First-principles data

Crystal, Space group, System, Method, Volume [Å³ per atom], experiment
TaMo8, I4/mmm, -, optB88-vdW, 16.2, -
Ba₂GaSn₃, #25, -, DFT-r2SCAN, 34.1, -
Li3Y3NpTe8, R-3m, -, r2SCAN+rVV10, 30.3, -
Ta₂MnRu₃, #123, -, DFT-PBEsol, 14.8, -
TiP2S8Cl2, P21/c, -, r2SCAN+rVV10, 24.6, -
In₃GaSe₃S, #8, under biaxial strain of -1% in the (100) plane, HSE06+D3, 27.7, -
GaSbNP, #156, -, r2SCAN-L, 19.2, -
ScIn₂Al, #119, -, DFT-PBEsol, 20.7, -
potassium triselenide, #36, -, r2SCAN+rVV10, 29.9, volume = 30.89 Å³/atom (diffraction)
Zn₅SeS₄, #82, -, r2SCAN+rVV10, 19.9, -
Hg₃Se₂S, #8, -, PET-OMAD-S+D3(BJ) (machine-learned potential), 26.7, -
CsK₃Na₂Sb₂, #156, -, r2SCAN+rVV10, 39.0, -
CoPtCu, Imm2, -, EAM (force field), 12.1, -
Na₆Tb₈O₁₂(O₂)₃, #14, -, r2SCAN0, 13.7, -
Mo₃Sb₄AsTe₂, #139, -, r2SCAN+rVV10, 21.4, -
MgNi3Ag2, P-3m1, -, EAM (force field), 15.3, -
Cs₃PrN₂, #72, -, DFT-r2SCAN, 29.9, -
LaIrZn, P-6m2, +0.8% uniaxial strain along [1-100], rev-vdW-DF2, 22.1, -
Hf₄InN, #10, -, DFT-r2SCAN, 18.7, -
MgCr2V2Se8, Imm2, -, DFT-r2SCAN, 21.8, -
Zn₂TeCl₃, #14, -, r2SCAN+D4, 26.4, -
C₃H₁₀BaNO₉P₃, #2, -, r2SCAN+rVV10, 9.9, "volume = 10.11 Å³/atom (293 K, diffraction)"
Na₁₀Cu₆MgO₁₂, #8, -, r2SCAN+U, 12.3, -
Al₄CON₂, #121, -, DFT-r2SCAN, 10.8, -
GaNbO4, P21/c, -, DFT-r2SCAN, 10.9, GaNbO4 (C2): volume = 12.59 Å³/atom (diffraction)
Li₃NdHo₂Te₆, #12, -, r2SCAN+rVV10, 28.7, -
Na₂Li₂NiCo₂W₂O₁₁, #5, -, r2SCAN+U, 13.5, -
Cu₂Al, #63, -, DFT-r2SCAN, 12.3, -
L12 Ag₃Mg, #221, -, rev-vdW-DF2, 17.4, volume = 17.34 Å³/atom (diffraction)
Y₃Ag₂Zn₄, #12, -, DFT-r2SCAN, 20.7, -
monoclinic Li2SnO3, C2/c, -, DFT-r2SCAN, 9.9, -
Ca₄SiI₄, #12, -, r2SCAN+rVV10, 34.7, -